At the r²SCAN+rVV10 level, tetragonal KTlAu<sub>2</sub>Se<sub>4</sub> (P4/m) shows a shear modulus of 13.7 GPa and an elastic modulus (E) of 35.7 GPa.
According to TPSS, orthorhombic Al<sub>3</sub>P<sub>2</sub>As(0 1 0) surface (Imm2) (11.7 Å film) has a calculated minimum vertical band gap of 1.692 eV.
At the LAK level, Ni3RhAl4 (Im-3m) shows an atomic volume of 12.6 Å^3/atom.
According to r²SCAN+U+rVV10, tetragonal Cs<sub>2</sub>PbCrCl<sub>6</sub> (P4/mnc) has an atomic volume of 30.1 Å^3/atom.
At the PBEsol, at 300 K with vibrations level, tetragonal CaOsSi<sub>3</sub> (I4mm) shows a PBEsol volume at room temperature including vibrational effects of 17.37 Å^3/atom.
According to DFT-LDA, a 2D sheet of orthorhombic ordered W<sub>0.5</sub>Mo<sub>0.5</sub>Te<sub>2</sub> (Pmn2<sub>1</sub>) (2 layers) (remark: doubtful: it includes the strain energy of another functional's geometry) has a cleaving energy of 0.16 J/m2.
At the DFT (PBE) level, chalcopyrite lithium indium disulfide (I-42d) shows an atomic volume of 23.4 Å^3/atom. When LiInS2 (Pna21) is measured, the volume is 22.43 Å³/atom (diffraction).
According to DFT-LDA, A15 trivanadium silicide (Pm-3n) (+0.5% biaxial strain in the (111) plane) has a calculated E<sub>gap</sub> of 0.00 eV. When unstrained V3Si (Pm-3n) is measured, the band gap is 0 eV (a metal, no gap).
According to DFT (r2SCAN), hexagonal HfZrN<sub>2</sub>Se (P-6m2) has an E<sub>form</sub> of -1.89 eV atom⁻¹.
At the DFT (r2SCAN) level, orthorhombic gadolinium orthoborate (Pnma) shows an E<sub>form</sub> of -2.84 eV atom⁻¹.
According to HSE06@PBE, the (111) surface of Cs2HfCl6 (Fm-3m) (11.9 Å film) has a calculated minimum vertical band gap of 5.892 eV. As measured, bulk Cs2HfCl6 (Fm-3m) has an optical gap of 5.6 eV (powder, photoluminescence excitation maximum of the intrinsic 375 nm emission).
At the DFT (r2SCAN) level, rhombohedral La<sub>2</sub>AsTe (R-3m) shows a ρ of 6.24 g/cc, an E<sub>hull</sub> (compound itself excluded from the hull) of -14 meV/atom, a cohesive energy per atom of 5.15 eV atom⁻¹ and a N(E<sub>F</sub>) of 0.45 per eV per atom.